First-principles data

- La4Ag2ZnAl (space group R-3m): r²SCAN (remark: metallic, and in good metals electrons carry most of the heat) bulk over shear modulus 3.09, longitudinal sound speed 3.36 km/s, transverse sound speed 1.60 km/s, mean sound speed 1.79 km/s, Debye temperature 177 K, minimum lattice thermal conductivity 0.40 W/(m K)
- Eu2(CN2)Cl2 (space group C2/m): r²SCAN bulk over shear modulus 2.48, longitudinal sound speed 3.92 km/s, transverse sound speed 2.01 km/s, mean sound speed 2.25 km/s, Debye temperature 245 K, minimum lattice thermal conductivity 0.59 W/(m K)
- C14H24Br3CoN4 (space group P-1): r2SCAN+rVV10 bulk over shear modulus 1.97, longitudinal sound speed 3.62 km/s, transverse sound speed 1.99 km/s, mean sound speed 2.22 km/s, Debye temperature 314 K, minimum lattice thermal conductivity 0.95 W/(m K)
- Mg2ZnN2 (space group I4/mmm): r²SCAN bulk over shear modulus 1.91, longitudinal sound speed 7.19 km/s, transverse sound speed 4.00 km/s, mean sound speed 4.45 km/s, Debye temperature 581 K, minimum lattice thermal conductivity 1.6 W/(m K)
- LaY2GaN (space group P4/mmm): r²SCAN (remark: metallic, and in good metals electrons carry most of the heat) bulk over shear modulus 1.47, longitudinal sound speed 5.28 km/s, transverse sound speed 3.15 km/s, mean sound speed 3.49 km/s, Debye temperature 366 K, minimum lattice thermal conductivity 0.80 W/(m K)
- Zr4Rh (space group I4/m): r²SCAN (remark: metallic, and in good metals electrons carry most of the heat) bulk over shear modulus 2.64, longitudinal sound speed 4.76 km/s, transverse sound speed 2.39 km/s, mean sound speed 2.68 km/s, Debye temperature 290 K, minimum lattice thermal conductivity 0.70 W/(m K)
- Sr3TiMoO7 (space group Imm2): r2SCAN+U bulk over shear modulus 1.79, longitudinal sound speed 7.01 km/s, transverse sound speed 3.97 km/s, mean sound speed 4.41 km/s, Debye temperature 554 K, minimum lattice thermal conductivity 1.5 W/(m K)
- V2O5 (space group Pnma): r2SCAN+rVV10 bulk over shear modulus 1.46, longitudinal sound speed 5.38 km/s, transverse sound speed 3.22 km/s, mean sound speed 3.56 km/s, Debye temperature 459 K, minimum lattice thermal conductivity 1.2 W/(m K)
- Zr4SnN2S (space group P-6m2): r²SCAN (remark: metallic, and in good metals electrons carry most of the heat) bulk over shear modulus 1.97, longitudinal sound speed 6.21 km/s, transverse sound speed 3.42 km/s, mean sound speed 3.81 km/s, Debye temperature 448 K, minimum lattice thermal conductivity 1.1 W/(m K)
- MnPt2Cu (space group P4/mmm): r²SCAN (remark: metallic, and in good metals electrons carry most of the heat) bulk over shear modulus 2.41, longitudinal sound speed 4.50 km/s, transverse sound speed 2.33 km/s, mean sound speed 2.60 km/s, Debye temperature 321 K, minimum lattice thermal conductivity 0.87 W/(m K)
- CoPdSb4 (space group P2/m): r²SCAN (remark: metallic, and in good metals electrons carry most of the heat) bulk over shear modulus 2.08, longitudinal sound speed 4.47 km/s, transverse sound speed 2.42 km/s, mean sound speed 2.70 km/s, Debye temperature 287 K, minimum lattice thermal conductivity 0.66 W/(m K)
- LaPtSi (space group I41md): r²SCAN (remark: metallic, and in good metals electrons carry most of the heat) bulk over shear modulus 2.92, longitudinal sound speed 4.31 km/s, transverse sound speed 2.09 km/s, mean sound speed 2.35 km/s, Debye temperature 248 K, minimum lattice thermal conductivity 0.60 W/(m K); vs expt.: Debye temperature 245 K (polycrystal, calorimetric, T^3 term of low-temperature heat capacity)